Q: What does DFT (r2SCAN) give for Pt6RhNi5 [Immm]?
A: The nearest neighbours (Ni–Pt) is 2.59 Å and the nearest neighbours (Ni–Rh) is 2.67 Å.

Task: estimate the r²SCAN+rVV10 result for ScYC [P21/m].
Answer: bulk modulus 71 GPa

Task: estimate the DFT (r2SCAN) result for RhPtBa2N2 [Pmmm].
Answer: elastic constant (C44) 33.1 GPa, elastic constant (C55) 28.5 GPa and elastic constant (C66) 23.0 GPa

Q: What does DFT (r2SCAN) give for Cr6Mo2V [C2/m]?
A: The mean Bader charge (V) is 0.59 e, the mean Bader charge (Mo) is -0.53 e and the mean Bader charge (Cr) is 0.08 e.

Q: What does HLE16 give for a neutral Ba vacancy (site 1 of 2) in Ba3Hf2ZrO9 [P-3m1] (45-atom cell)?
A: The net spin moment of the cell is 2 μB and the largest spin moment on one atom is 0.129 μB.

Q: What does DFT (r2SCAN) give for NiSiSb [P21/c]?
A: The mean interband ε2 from 800 to 2500 nm is 25.

Task: estimate the DFT (r2SCAN) result for TaCa4N4 [P-1] (temp. 300 K).
Answer: lattice thermal conductivity within one 100 nm grain (a) 3.4 W/(m K), lattice thermal conductivity within one 100 nm grain (b) 3.2 W/(m K) and lattice thermal conductivity within one 100 nm grain (c) 3.0 W/(m K)

Task: estimate the r²SCAN+U result for Ba4Mn3CrS8O32 [C2].
Answer: density 3.69 g/cm³ and energy above competing phases 39 meV/atom

Task: estimate the hybrid DFT (HSE06) result for conduction electrons in NdOCl (neodymium oxide chloride) [P4/nmm].
Answer: highest power factor over relaxation time (300 K) 3.0 ×10¹⁰ W/(m K² s), highest power factor over relaxation time (600 K) 21 ×10¹⁰ W/(m K² s) and highest power factor over relaxation time (900 K) 45 ×10¹⁰ W/(m K² s)

Task: estimate the LDA (VWN) result for Cu4Pt5Co [P4/mmm].
Answer: magnetic moment 0.3 μB per atom

Q: What does hybrid DFT (HSE06) give for the V_{Sc}^× defect (12-fold site) in In3PtSc4 [P4/mmm] (calculated in a cell of 32 atoms)?
A: The density of states within about 0.4 eV of the Fermi level is 0.520 states/eV per atom.

Q: What does DFT (PBEsol) give for Ba4ZnCd [Cmmm] (-4.5% biaxial strain in the (001) plane)?
A: The lowest optical phonon at the zone centre (negative if imaginary) is 31.15 cm⁻¹.

Q: What does HISS give for CoIr2Zr [C2/m]?
A: The calculated band gap is 0.0 eV.

Task: estimate the r²SCAN+rVV10 with HSE06 band edges result for ML GaTe in contact with RhTe2 (remark: this method failed a lab check: a barrier's change between two contacts, against spectra).
Answer: electron barrier 1.035 eV and hole barrier 1.088 eV

Task: estimate the DFT (r2SCAN) result for Al2Co4TiSc [P4/mmm].
Answer: resistivity times mean free path along worst axis 24.7 ×10⁻¹⁶ Ω m²

Q: What does r²SCAN+rVV10 give for amorphous Ta40Zr40Ge20 oxide (remark: a learned potential made the glass; this method failed its lab check; its conductivities tend to be low)?
A: The Allen-Feldman thermal conductivity at 300 K is 0.786 W/(m K) and the thermal diffusivity at 300 K is 0.338 mm²/s.

Q: What does hybrid DFT (HSE06) give for LaZnNb2O7Cl [P4/mmm]?
A: The calculated smallest direct gap is 3.302 eV.

Measurements on Co3CdN (Pm-3m) find a volume of 11.34 Å³/atom (diffraction).
Q: What does BEEF-vdW give for Co3CdN [Pm-3m]?
A: The volume is 12 Å³ per atom.

Q: What does DFT (r2SCAN) give for LaAuSi2 [Cmcm]?
A: The bulk modulus is 102 GPa.

Q: What does hybrid DFT (HSE06) give for a random substitutional alloy of (AgxCu1−x)2CdSiS4 (x = 0.375) [Pmn21]?
A: The calculated band gap with spin-orbit coupling is 2.23 eV and the calculated gap bowing is 0.19 eV.

Task: estimate the DFT (r2SCAN) result for Pd6ScGe [Amm2].
Answer: electrons per atom (filled shells, Sc 3d) 1.7, band centre from the Fermi level (filled shells, Sc 3d) -2.98 eV, electrons per atom (filled shells, Pd 4d) 9.3, band centre from the Fermi level (filled shells, Pd 4d) -2.97 eV, electrons per atom (filled shells, Ge 4s) 1.4 and band centre from the Fermi level (filled shells, Ge 4s) -9.18 eV

Q: What does DFT (r2SCAN) give for La3Ca3Si4 [Amm2]?
A: The interband ε2 (0.5 eV) is 15, the interband ε2 (0.75 eV) is 10, the interband ε2 (1 eV) is 12, the interband ε2 (1.25 eV) is 15, the interband ε2 (1.5 eV) is 20 and the interband ε2 (2 eV) is 19.

Task: estimate the LDA (VWN) result for BaPtTe [P-6m2] (remark: doubtful).
Answer: mean Fermi velocity 3.059 10⁵ m/s

Task: estimate the r²SCAN+rVV10 result for (NH4)2CO3·H2O [Pnma].
Answer: electron mass (along a) 0.59 m_e, electron mass (along c) 0.62 m_e and electron mass (along b) 0.67 m_e